## amorphous La31Te69 oxide
r²SCAN+rVV10 results
remark: a learned potential made the glass
Cahill-Pohl minimum thermal conductivity at 300 K: 0.56 W/(m K)
Cahill-Pohl minimum thermal conductivity at high temperature: 0.59 W/(m K)
longitudinal speed of sound: 3.27 km/s
transverse speed of sound: 1.80 km/s

## hexagonal HfBeB (P-6m2, #187)
DFT (r2SCAN) results
resistivity times mean free path along worst axis: 10.3 ×10⁻¹⁶ Ω m²

## triclinic SrHf7O15 (P-1, #2)
DFT (r2SCAN) results
electron density of states mass: 13 m_e
effective density of conduction states at 300 K: 1.2e+21 per cm³
distance to the next conduction band: 0.01 eV
hole mass: 2.4 m_e
hole density of states mass: 3.3 m_e
effective density of valence states at 300 K: 1.5e+20 per cm³

## monoclinic indium monosulfide (InS) (C2/m, #12)
r²SCAN+rVV10 results
rms displacement at 298 K (In, a): 0.087 Å
rms displacement at 298 K (In, b): 0.112 Å
rms displacement at 298 K (In, c): 0.139 Å
rms displacement at 298 K (S, a): 0.106 Å
rms displacement at 298 K (S, b): 0.105 Å
rms displacement at 298 K (S, c): 0.114 Å

## hexagonal dinickel phosphide (Ni2P) (P-62m, #189)
DFT (r2SCAN) results
rms displacement at 298 K (Ni, c): 0.084 Å
rms displacement at 298 K (Ni, perpendicular to c): 0.098 Å
rms displacement at 298 K (P, c): 0.079 Å
rms displacement at 298 K (P, perpendicular to c): 0.072 Å

## SrSnO3 (Imma)
DFT (r2SCAN) results
highest mode slope: 7.5 cm-1/GPa
highest mode Gruneisen parameter: 1.59
least Gruneisen parameter of modes from 50 cm-1: 0.65
bulk modulus: 162 GPa

## tetragonal silver indium telluride (AgInTe2) (I-42d, #122), conduction electrons
HSE06 + spin-orbit coupling results
Seebeck coefficient at 600 K (doping 1e+18 per cm³): -274 μV/K
Seebeck coefficient at 600 K (doping 1e+19 per cm³): -114 μV/K

## wollastonite (CaSiO3) (P-1), interstitial Ca, in the growth that favours it most
r²SCAN with HSE06 band edges results
remark: further charges may be stable
formation energy with Fermi level at valence band top (charge +2): -5.93 eV
formation energy with Fermi level at valence band top (charge 0): 5.68 eV

## monoclinic La6As3P2Te (C2/m, #12)
r²SCAN+rVV10 results
plasma frequency: 2.70 eV
rms Fermi velocity: 6.23 ×10⁵ m/s
resistivity times mean free path: 42.9 ×10⁻¹⁶ Ω m²
lowest plasma frequency: 2.42 eV
highest plasma frequency: 2.91 eV
resistivity times mean free path along best axis: 37.4 ×10⁻¹⁶ Ω m²

## Mg5MnCl12 (C2/m)
r²SCAN+U+rVV10 results
hole mass within layers: 12 m_e
hole density of states mass: 14 m_e
effective density of valence states at 300 K: 1.3e+21 per cm³
distance to the next valence band of its spin: 0.00 eV
distance to the valence top of the other spin: 0.78 eV

## orthorhombic Sr2YAlTe5 (Cmc21, #36), substitutional Li on the Sr site (LiSr), site 4a at 0 0.12 0.36
r²SCAN+rVV10 with HSE06 band edges results
emission width at 300 K (electron capture at charge 0): 0.37 eV

## orthorhombic Sr2Au4Zn5 (Fmmm, #69)
DFT (r2SCAN) results
colour CIELAB (L*): 82
colour CIELAB (a*): 2
colour CIELAB (b*): 1
colour CIELAB (C*): 2

## LiNpCu2P2 (P-3m1)
DFT (r2SCAN) results
formation energy: -0.83 eV/atom

## hexagonal LaInAsN (P63mc, #186), elements: metals
hybrid DFT (HSE06) results
energy of the cheapest swap of two unlike atoms: 2.94 eV

## CaSiOSe2 (P212121)
DFT (PBEsol) results
shear modulus (Hill average): 23.41 GPa
Young's modulus (Hill average): 55.72 GPa
Poisson's ratio (Hill average): 0.190
longitudinal speed of sound in a polycrystal: 4.035 km/s
transverse speed of sound in a polycrystal: 2.496 km/s

## tetragonal RaGa2Po4 (I422, #97)
r²SCAN+rVV10 results
mean electron effective mass: 0.21 m_e

## monoclinic Zr2V2N3 (C2/m, #12)
DFT (r2SCAN) results
remark: the magnetic order is undecided
net magnetic moment: 0.05 μB/atom

## orthorhombic C3H6Cl4N3O2P3 (Cmc21, #36)
r²SCAN+rVV10 results
distance to the next valence band: 0.00 eV

## cubic NiAlAs (F-43m, #216)
DFT (r2SCAN) results
states at the Fermi level: 0.21 per eV per atom

## triclinic Sr4CoMn2O9 (P1, #1)
r²SCAN+U and HSE06 results
strongest infrared line: 389 cm-1
strongest infrared line's intensity: 930 km/mol
total infrared intensity: 11422 km/mol
highest polar longitudinal frequency: 725 cm-1

## Sr2Ga3 (Cmcm)
DFT (r2SCAN) results
elastic constant (C44): 28.5 GPa
elastic constant (C55): 28.7 GPa
elastic constant (C66): 26.6 GPa

## tetragonal Ta2RhRu (P4/mmm, #123), on the lattice of Ta2RhCo
DFT (PBEsol) results
resistivity times mean free path, ρλ (in the basal plane): 5.158 10⁻¹⁶ Ω m²
resistivity times mean free path, ρλ (along c): 7.790 10⁻¹⁶ Ω m²

## triclinic C12H24MgO2 (P-1, #2), (001) surface plane, H2C termination above 3 H, from the bulk band edges
hybrid DFT (HSE06) results
surface electron affinity: -0.28 eV

## olivine-type Mn2GeSe4
DFT (r2SCAN) results
elastic constant (C11): 79.1 GPa
elastic constant (C12): 34.4 GPa
elastic constant (C13): 30.5 GPa
elastic constant (C22): 76.5 GPa
elastic constant (C23): 29.7 GPa
elastic constant (C33): 119 GPa

## 1L-PtS2/1L-HgI2
r²SCAN+rVV10 results
binding energy: 10.2 meV/Å²
spacing: 3.53 Å
interface dipole: 0.0478 eV

## D022 NbNi3, +1.5% biaxial strain in the (001) plane
DFT (PBEsol) results
volume: 12.1 Å³/atom
observed: unstrained NbNi3 (I4/mmm): volume 12.14 Å³/atom (diffraction)

## La2MgAs2 (P4/mbm)
r²SCAN+rVV10 results
band centre from the Fermi level (filled shells, As 4p): -2.67 eV

## tetragonal Ba2HoCu3O6 (P4/mmm, #123)
r²SCAN+U results
mean Bader basin volume (Ba): 23.6 Å³
mean Bader basin volume (Ho): 12.3 Å³
mean Bader basin volume (Cu): 13.7 Å³
mean Bader basin volume (O): 12.5 Å³

## Ti3NbAl3 (P63/m)
DFT (r2SCAN) results
field gradient Vzz (Ti): -3.32 ×10²¹ V/m²
field gradient's asymmetry (Ti): 0.18
quadrupole coupling size (Ti): 19.8 MHz
highest NQR line (Ti): 4.24 MHz
field gradient Vzz (Nb): 5.39 ×10²¹ V/m²
field gradient's asymmetry (Nb): 0.00

## ZrSnSe4 (Pmn21)
r²SCAN+rVV10 results
interband ε2 (3 eV): 7.3
interband ε2 (5 eV): 12

## a-C58Si42 (2.315 g/cc)
DFT (r2SCAN) results
remark: a learned potential made the glass
static dielectric constant: 11.628

## rhombohedral YWN3 (R3c, #161), -3% uniaxial strain along [11-20]
PET-OMat-S+D3(BJ) (machine-learned potential) results
energy relative to the unstrained cell: 7.161 meV/atom
uniaxial stress, positive in tension: -6.480 GPa